Reported measurements

composition	conventional cell volume (experimental) [Å³]
Li2Ni12P7 (P-6, Z = 1, diffraction)	254
Y2SiO5 (C2/c, Z = 8, diffraction)	853